Computed values

When Ba6Se3I2 (C2/m, No. 12) is calculated with r2SCAN+rVV10, the states at the Fermi level is 0.51 per eV per atom.
We ran DFT-r2SCAN on NiOsY2Si3Ge (Pm, No. 6) and found that its volume is 17.4 Å³ per atom.
We ran DD-r2SCANH with spin-orbit coupling on Li2Ga3SbO8 (P4332) and found that its calculated band gap is 6.55 eV.
We ran PET-MAD-S 1.6 (machine-learned potential) on Al4MgSr (P6/mmm, No. 191) and found that its lowest optical phonon at the zone centre (negative if imaginary) is 103.1 cm⁻¹.
When I41md NbAs(001) on Fm-3m CdO(100), fit 2 is calculated with r2SCAN+rVV10, the shortest distance across is 1.94 Å and the interface dipole is 1.00 eV.
When PuCuBa2O6 (I4/m, No. 87) is calculated with r2SCAN+U, the electrons per atom (filled shells, Pu 5f) is 4.8, the band centre from the valence band top (filled shells, Pu 5f) is -2.10 eV, the electrons per atom (filled shells, O 2p) is 4.9 and the band centre from the valence band top (filled shells, O 2p) is -2.73 eV.
When SnCsBrF2 (Cm, No. 8) is calculated with r2SCAN+rVV10, the mean electron effective mass is 0.68 electron masses.
When hole-type charge carriers in HgCs2O2 (I4/mmm, No. 139) is calculated with r2SCAN + SOC, the highest power factor over relaxation time (300 K) is 25 ×10¹⁰ W/(m K² s), the highest power factor over relaxation time (600 K) is 47 ×10¹⁰ W/(m K² s) and the highest power factor over relaxation time (900 K) is 55 ×10¹⁰ W/(m K² s).
We ran r2SCAN+rVV10 on SbAsTe3 (C2/m, No. 12) and found that its gap slope with pressure is -164 meV/GPa, its calculated gap slope with log volume is 3.75 eV, its calculated least direct gap slope with log volume is 0.40 eV and its hydrostatic bulk modulus is 22.9 GPa.
When ScZnGa (P63mc) is calculated with DFT-r2SCAN, the field gradient Vzz (Sc) is -1.95 ×10²¹ V/m², the field gradient's asymmetry (Sc) is 0.00, the quadrupole coupling size (Sc) is 10.3 MHz, the highest NQR line (Sc) is 2.22 MHz, the field gradient Vzz (Zn) is 2.94 ×10²¹ V/m² and the field gradient's asymmetry (Zn) is 0.00.
When SnNiO3 (R-3, No. 148) is calculated with DFT-HSE06, the calculated least direct gap is 3.38 eV and the calculated band gap with spin-orbit coupling is 3.35 eV.
When La on Cu's site in LaCuSe2 (P21/c) is calculated with r2SCAN with HSE06 band edges, the emission width at 300 K (hole capture at charge +1) is 0.30 eV.
We ran HSE06 + SOC on holes in rock-salt RbCl (Fm-3m) and found that its highest power factor over relaxation time (300 K) is 23 ×10¹⁰ W/(m K² s), its highest power factor over relaxation time (600 K) is 41 ×10¹⁰ W/(m K² s) and its highest power factor over relaxation time (900 K) is 42 ×10¹⁰ W/(m K² s).
When Ga3Ir4Zr (P4/mmm, No. 123) is calculated with DFT-r2SCAN, the permittivity at 633 nm (ε1) is 8.9 and the permittivity at 633 nm (ε2) is 19.
We ran DFT-HSE06 on SnFr2Cl4 (I4/mmm, No. 139) and found that its calculated band gap is 2.03 eV.
When Bi2SnAgRb (P-3m1, No. 164) is calculated with r2SCAN+rVV10, the calculated band gap is 0.00 eV.
We ran DFT-r2SCAN on LiBiH6 (P312) and found that its density of states within about 0.2 eV of the Fermi level is 0.142 states/eV per atom.
We ran PET-OMat-S (machine-learned potential) on scheelite-type TcKO4 ((001)-plane biaxial strain: -1.6%) and found that its volume is 17.8 Å³ per atom. Experiment gives unstrained TcKO4 (I41/a) a volume of 16.99 Å³/atom (diffraction).
We ran DFT-r2SCAN on Au2PdY (Pmmn, No. 59) and found that its field gradient Vzz (Y) is 3.64 ×10²¹ V/m², its field gradient's asymmetry (Y) is 0.26, its field gradient Vzz (Pd) is 15.0 ×10²¹ V/m², its field gradient's asymmetry (Pd) is 0.21, its quadrupole coupling size (Pd) is 240 MHz and its highest NQR line (Pd) is 71.4 MHz.
When Y3ScTe6 (R-3) is calculated with r2SCAN+rVV10 shifted to the HSE06 gap, the refractive index at 589 nm (across c) is 3.37 and the refractive index at 589 nm (along c) is 3.38.
We ran DFT-r2SCAN on rocksaline WMgN2 and found that its shear modulus is 214 GPa and its Young's modulus is 512 GPa.
When AlIn2O4 (Cmcm, No. 63) is calculated with DFT-r2SCAN, the volume is 13.8 Å³ per atom.
When K3Cu2PdBr9 (P-3m1) is calculated with r2SCAN+U+rVV10, the width of hyperbolic range is 0.00 eV and the mean interband ε2 from 800 to 2500 nm is 14.
We ran DFT-r2SCAN on SnMg2SiN4 (I-42m, No. 121) and found that its bulk over shear modulus is 1.89, its longitudinal sound speed is 8.04 km/s, its transverse sound speed is 4.48 km/s, its mean sound speed is 4.99 km/s, its Debye temperature is 648 K and its minimum lattice thermal conductivity is 1.8 W/(m K).